DFT results

r²SCAN+rVV10 run on LiCdBi (Pnma, no. 62), (111) surface finished: surface energy per unit area = 0.50 J m-2
DFT-LDA run on SnPbSeTe (P4/nmm, no. 129) finished: frequency of the highest optical mode at Γ in the computed cell = 119.9 cm^-1
r²SCAN+rVV10 run on C11H9AgClN3S (P-1) finished: m_e* at 12° from [10−1] = 3.3 m0, m_e* at 28° from [1−11] = 18 m0, effective electron mass at 26° to the b* axis = 29 m0
HSE06+SOC run on SnNS (P21/c) finished: undoped thermopower S at 900 K with relaxation time inversely proportional to the DOS = -136 μV/K
DFT (r2SCAN) run on YAu/Si(111) metal-semiconductor junction finished: interfacial energy γ = 0.61 J m-2
DFT (r2SCAN) run on Ta5Ge3 (I4/mcm, no. 140), (111) surface finished: work function φ = 4.31 eV
r²SCAN+U run on SrGaUO5 (C2/c, no. 15) finished: ⟨q_Bader⟩(Sr) = 1.66 e, ⟨q_Bader⟩(Ga) = 1.92 e, ⟨q_Bader⟩(U) = 2.86 e, ⟨q_Bader⟩(O) = -1.29 e
r²SCAN+SOC run on CuAlTeSe (I212121, no. 24), conduction-band electrons finished: peak thermoelectric power factor per relaxation time at 600 K for a thermopower magnitude of 100 μV/K or more = 4.5 ×10¹⁰ W/(m K² s), peak thermoelectric power factor per relaxation time at 900 K for a thermopower magnitude of 100 μV/K or more = 12 ×10¹⁰ W/(m K² s)
r²SCAN with HSE06 band edges run on wollastonite (CaSiO3) (P-1, no. 2), O interstitial finished: zero-phonon line (ZPL) for hole capture at q = -1 = 3.57 eV, reorganization energy for hole capture by the q = -1 defect = 2.85 eV
DFT (r2SCAN) run on GdCu4Au (F-43m, no. 216) finished: fractional change in magnetic moment per fractional change in volume = 0.11
DFT (r2SCAN) run on Tl2Ag3(PO4)3 (C2/c, no. 15) finished: elastic stiffness constant C44 = 28.0 GPa, elastic stiffness constant C55 = 26.8 GPa, elastic stiffness constant C66 = 19.8 GPa, elastic stiffness constant C15 = 17.1 GPa, elastic stiffness constant C25 = 9.6 GPa, elastic stiffness constant C35 = 7.3 GPa
DFT (r2SCAN) run on PdCuSc2 (Fm-3m, no. 225), at the lattice parameters of PdCuAl2 finished: lowest optical-branch frequency at the BZ center (negative for an imaginary mode) = 159.4 cm^-1
r²SCAN+SOC run on HfTi2MnCo8 (R3m, no. 160) finished: μ_orb of Hf (spins ∥ c) = -0.020 μB
DFT (r2SCAN) run on UAu2 (P6/mmm, no. 191) finished: density of states at the Fermi level = 0.39 per eV per atom
DFT (r2SCAN) run on RhPd2Zn5 (I4/mmm, no. 139) finished: ⟨q_Bader⟩(Rh) = -0.69 e, ⟨q_Bader⟩(Pd) = -0.46 e, ⟨q_Bader⟩(Zn) = 0.32 e
B3LYP run on strontianite (SrCO3) (Pnma) finished: volume = 13.5 Å³ per atom [expt.: volume 12.95 Å³/atom (diffraction)]